O5PaTiTl (C2/c, #15) was studied in r²SCAN shifted to the HSE06 gap, where its refractive index at long wavelengths equals 2.04, its electronic permittivity equals 4.16, its refractive index at 589 nm equals 2.09, its birefringence at long wavelengths equals 0.060, its birefringence at 589 nm equals 0.065 and its Abbe number equals 28.

Hf5TaSiC3 (P3m1) was studied in r²SCAN+SOC, where its density of states within about 0.2 eV of the Fermi level equals 0.427 states/eV per atom.

Within r²SCAN+rVV10, NaPb2AcSe4 (I4/mmm) is found to have an energy above hull of 0.0 meV/atom, a cohesive energy of 4.09 eV/atom, a density of 6.94 g/cm³ and a formation energy with spin-orbit coupling of -1.286 eV/atom.

Within r²SCAN+rVV10, RbAgB2Br8 (R-3) is found to have a calculated least direct gap of 4.08 eV.

Within r2SCAN, ruthenium-99 Mössbauer spectra of IrO4Ru (Cmmm, #65) is found to have an isomer shift against Ru metal (Ru) of -0.27 mm/s, a quadrupole coupling (Ru) of 1.04 mm/s, a field gradient Vzz (Ru) of 13.4 ×10²¹ V/m² and a field gradient's asymmetry (Ru) of 0.86.

Within r2SCAN, B6CaCo2 (Immm, #71) is found to have an absorption of a small sphere in water (400 to 700 nm) of 17 μm²/μm³ and an absorption of a small sphere in water (700 to 1350 nm) of 4.6 μm²/μm³.

Within PET-MAD-S 1.6 (machine-learned potential), MgScTi (P3m1, #156) is found to have an energy of formation of 0.1 eV per atom.

Holes in Sr2Hf7O16 (R-3) was studied in r²SCAN + SOC, where its Seebeck coefficient at 600 K (doping 1e+18 per cm³) equals 739 μV/K, its Seebeck coefficient at 600 K (doping 1e+19 per cm³) equals 541 μV/K, its Seebeck coefficient at 600 K (doping 1e+20 per cm³) equals 343 μV/K and its Seebeck coefficient at 600 K (doping 1e+21 per cm³) equals 156 μV/K.

Cu2MgSi2Sr (P-3m1, #164) was studied in r2SCAN, where its permittivity at 633 nm (ε1) equals 3.7 and its permittivity at 633 nm (ε2) equals 8.0.

Within r2SCAN, the (100) facet of B2 IrTi (top layer a half-occupied layer of Ir, then Ti) is found to have a work function of 4.5 eV.

Within r²SCAN + SOC, CaCr2HfO6 (R3, #146) is found to have a magnetic anisotropy constant of -0.068 MJ/m³ and a magnetic anisotropy energy of -0.023 meV per magnetic atom.

Within r²SCAN+rVV10, osmium(0001) on ζ-Fe2N-type ditungsten carbide (101) is found to have a work of separation of 4.68 J/m², a work of adhesion (at most twice the metal's surface energy) of 4.68 J/m², a contact angle of 73.4 degrees and a spacing of 2.07 Å.

Within DD-PBE0, a Pd_Cd center in Ag2CdS4Si (Pmn2_1, #31) (substitution level 1/4) (remark: doubtful) is found to have a calculated widest gap near the Fermi level of 1.096 eV. Experiment gives undoped Ag2CdS4Si (Pmn21) a band gap of 2.56 eV (powder, diffuse reflectance).

Br8Cu2Pu (C2/m, #12) was studied in r²SCAN+rVV10, where its sizes of spin moments (with spin-orbit coupling, Pu) equals 3.96 μB and its net spin moment (with spin-orbit coupling) equals 3.87 μB per formula unit.

a β-Al1.25Ga0.75O3/β-Al0.5Ga1.5O3 heterostructure, strained to β-Al1.25Ga0.75O3 (010) was studied in a dielectric-dependent hybrid + SOC, where its electron barrier from the first layer into the second equals -0.875 eV, its calculated first layer's gap equals 6.737 eV and its calculated second layer's gap equals 5.708 eV.

Within r2SCAN, the (110) surface of Ba3BiRuIrO9 (Cc) (ending in half a plane of Ba2Bi2 over O, 2 O and 2 O and, on the other side, ending in half a plane of Ba2Bi2 over O and 2 O) is found to have a mean surface energy of 0.68 J/m² and a mean tensile surface stress averaged over directions of 1.1 N/m.

O5Sr2W (C2/c, #15) was studied in HSE06, where its calculated least direct gap equals 4.17 eV, its calculated band gap with spin-orbit coupling equals 3.82 eV and its calculated least direct gap with spin-orbit coupling equals 4.13 eV. In the lab, O5Sr2W (Pna21) shows a band gap of 4.0 eV (powder, UV-vis diffuse reflectance).

FeNiPt6 (P4/mmm, #123) (under biaxial strain of +4.5% in the (001) plane) was studied in EAM (force field), where its volume equals 14 Å³ per atom.

Within r²SCAN + SOC, half-Heusler PbPdZr (F-43m, #216) is found to have a r2SCAN gap with the coupling of 0.41 eV.

Within r²SCAN+SOC, the (11-20) surface of Nb4InC2P (P-6m2) (4.8 Å film) is found to have a density of states within about 0.2 eV of the Fermi level of 0.601 states/eV per atom.

GaNV3 (Pm-3m, #221) was studied in r2SCAN, where its interband ε2 (3 eV) equals 17 and its interband ε2 (5 eV) equals 9.2.

CaNi10Zr (Pmmm, #47) was studied in r2SCAN, where its net moment equals 0.3 μB per atom.

Within PBEsol, a Va_Ru[0] center (4-fold site) in InRu3V2 (P4/mmm, #123) (24-atom supercell) is found to have a mean outward shift of the defect site's first shell of neighbours of -0.077 Å and a largest shift of a host atom of 0.144 Å.

A Ga_Be center in BeK4P2 (R-3m, #166) (growth conditions giving the lowest defect formation energy) was studied in r²SCAN+rVV10 with HSE06 band edges (remark: further charges may be stable), where its formation energy with Fermi level at valence band top (charge +1) equals -0.66 eV and its formation energy with Fermi level at valence band top (charge -1) equals 2.70 eV.

Sr2Au3Zn (Fmmm) was studied in r2SCAN, where its wavelength (dip in reflectance) equals 620 nm and its reflectance (dip in reflectance) equals 48 %.

Within r2SCAN, NaZn2GaO4 (I-42m) (-1% biaxial strain in the (110) plane) is found to have a strain normal to the (110) plane of 1.101 %.

Within r2SCAN, Bi2In3O8 (C2/m, #12) (remark: metallic, and in good metals electrons carry most of the heat) is found to have a bulk over shear modulus of 3.76, a longitudinal sound speed of 4.62 km/s, a transverse sound speed of 2.05 km/s, a mean sound speed of 2.31 km/s, a Debye temperature of 282 K and a minimum lattice thermal conductivity of 0.81 W/(m K).

Within r2SCAN, Ga3Si2Y2 (C2/m, #12) is found to have a bulk modulus of 82 GPa.

AgTeO4 (P21/c) (at 300 K) was studied in r2SCAN, where its lattice thermal conductivity equals 14 W/(m K), its isotopically pure lattice thermal conductivity equals 14 W/(m K), its lattice thermal conductivity in 100 nm grains equals 8.1 W/(m K), its lattice thermal diffusivity equals 5.1 mm²/s, its isochoric heat capacity equals 2.68 MJ/(m³ K) and its heat capacity weighted anharmonic linewidth percent of frequency equals 1.1.

CuPd3Y4 (Pmm2, #25) was studied in r2SCAN, where its resistivity at 300 K equals 22 μΩ cm.

Within HSE06 + SOC, conduction electrons in S4SrY2 (Pnma, #62) is found to have a Seebeck coefficient at 900 K (doping 1e+18 per cm³) of -573 μV/K, a Seebeck coefficient at 900 K (doping 1e+19 per cm³) of -376 μV/K, a Seebeck coefficient at 900 K (doping 1e+20 per cm³) of -189 μV/K and a Seebeck coefficient at 900 K (doping 1e+21 per cm³) of -66 μV/K.

Ag3CoZn4 (P4/mmm, #123) was studied in PBEsol+DMFT, where its largest lasting moment of a d shell in the paramagnet equals 0.200 μB, its largest instantaneous moment of a d shell equals 1.342 μB and its mass enhancement of the quasiparticles equals 1.251.